Calculated properties

crystal  space group  case  functional  result  measured
rock-salt HfC  Fm$\bar{3}$m, No. 225  +1% isotropic strain within the (110) plane  PBEsol  density 12.77 g/cm3; average nearest-neighbor distance ⟨d$_{NN}$⟩ 2.308 Å; minimum first-shell coordination distance d$_{min}$ of C 2.308 Å; distance from carbon to the furthest atom in its first coordination sphere 2.326 Å; strain along the (110) plane normal -0.522 %  unstrained HfC (Fm-3m): density = 12.2 g/cm³ (ceramic, listed as bulk density)
BaGeSe$_3$  Cmc2$_1$, No. 36  -  r2SCAN+rVV10  ΔH$_f$ -1.19 eV per atom  -
Sr$_2$TiNbO$_6$  I4/m, No. 87  -  r2SCAN  mean atomic volume 12.5 Å^3/atom  -
MoSi2-type Ti$_2$Pd  -  +0.75% isotropic strain within the (001) plane  PBEsol  bulk resistivity × MFP, basal plane 10.12 10⁻¹⁶ Ω m²; product of resistivity and electron mean free path along the c direction 14.29 10⁻¹⁶ Ω m²; E$_{strained}$ − E$_{unstrained}$ 1.002 meV/atom; mean in-plane normal stress in the tension-positive convention 1.458 GPa  -
Sc$_3$PtAu$_2$  P$\bar{3}$m1, No. 164  -  LDA  compression modulus 140 GPa  -
Li2CAs2  I4/mmm  -  WC  lowest zone-centre optic mode frequency (negative when imaginary) 44.18 cm-1  -
MgTeS$_3$O$_{12}$  R3, No. 146  -  r2SCAN  ΔH$_f$ -1.51 eV per atom  -
Be$_5$Co$_3$O$_8$  C2, No. 5  -  r2SCAN+U  density 4.26 g/cm3; energy above the lowest-energy combination of other phases 94 meV/atom  -
HfMoCP  P3m1, No. 156  -  PBEsol  resistivity ρ at 300 K 51.6 μΩ·cm  -
KNiHg$_8$  Fm$\bar{3}$m, No. 225  -  r2SCAN  lowest optic-mode frequency ω$_{opt}$,min -26 cm-1; highest Γ-point phonon frequency without LO–TO splitting 175 cm-1  -
NbMo  Cmm2  -1% biaxial strain in the (001) plane  PBEsol  density of states within about 0.2 eV of the Fermi energy 0.625 states/eV per atom; E$_{strained}$ − E$_{unstrained}$ 3.670 meV/atom; mean in-plane normal stress in the tension-positive convention -3.530 GPa  -
antifluorite Li2S  Fm-3m  -  PBEsol  compression modulus 43 GPa  bulk modulus = 52 GPa
TiF$_2$  Fm$\bar{3}$m, No. 225  -  MACE-MPA-0 (machine-learned potential)  lowest zone-centre optic mode frequency (negative when imaginary) 215.3 cm-1  -
NaSrCdBi  F-43m  -  r2SCAN  net magnetization 0.00 μB per atom  -
rock-salt NaCl  Fm$\bar{3}$m, No. 225  -  PBEsol  polycrystalline shear modulus in the Voigt-Reuss-Hill approximation 15.26 GPa; polycrystalline Young's modulus (Hill) 38.28 GPa; elastic modulus C$_{11}$ 55.22 GPa; elastic modulus C$_{12}$ 11.33 GPa; elastic modulus C$_{44}$ 11.92 GPa; Poisson's ratio (Voigt–Reuss–Hill average) 0.254  shear modulus = 14.7 GPa (295 K, Voigt-Reuss-Hill average of measured elastic constants), Young's modulus = 40 GPa (polycrystal, hot forged), C11 = 49.4 GPa (295 K), C12 = 12.6 GPa (NaCl structure, 298 K, adiabatic), C44 = 12.8 GPa (halite, single crystal, 298 K), Poisson's ratio = 0.256 (300 K, isotropic, derived from measured elastic moduli)
SrPt$_9$Sb$_2$P$_3$  P6$_3$/mmc, No. 194  -  r2SCAN  net magnetization 0.00 μB per atom  -
VF4  -  sheet  LDA  lattice constant a 4.765 Å; lattice parameter b 5.226 Å; thickness t measured between outermost atomic centres 3.121 Å  -
CuCl  P4$_2$/ncm, No. 138  -  PBE+D3(BJ)  ΔH$_f$ -0.39 eV per atom  CuCl (nantokite, F-43m): formation enthalpy = -137.2 kJ/mol (298 K)
Mg4SnSiO8  F-43m  +3% biaxial strain in the (001) plane, other dimensions held  PBE  static dielectric constant ε$_0$ 12.4  -
Si$_2$CO$_6$  C2, No. 5  -2.4% uniaxial strain parallel to [010]  PBE+D3  harmonic mean of the directional hole effective masses 3.074 m_0  -
LaNi$_2$O$_6$  P$\bar{3}$1m, No. 162  -  r2SCAN+U  largest atom-resolved magnetic moment 0.16 Bohr magnetons; magnetic polarization J 0.11 T; abs(P(E$_F$)) 100 %; magnetic energy difference ΔE = E$_{other}$ − E$_{FM}$ (lowest-energy other order) 11 meV per magnetic atom  -
(10$\bar{1}$0)-oriented MoAl$_5$ surface  P6$_3$22, No. 182  t$_{film}$ = 4.3 Å  r2SCAN  density of states within about 0.2 eV of the Fermi energy 0.609 states/eV per atom  -
YRhPt$_2$  P4/mmm, No. 123  -  r2SCAN  ΔH$_f$ -0.89 eV per atom  -
Li$_5$Pt$_3$Sb$_4$  P$\bar{4}$3m, No. 215  -  r2SCAN  flat-surface absorptance averaged over the solar spectrum 31 %; −ε′/ε″ (633 nm) 2.30; reflectivity R(λ = 633 nm) 80 %; light transmittance τ$_v$ of a layer of thickness 10 nm under daylight illumination 62 %  -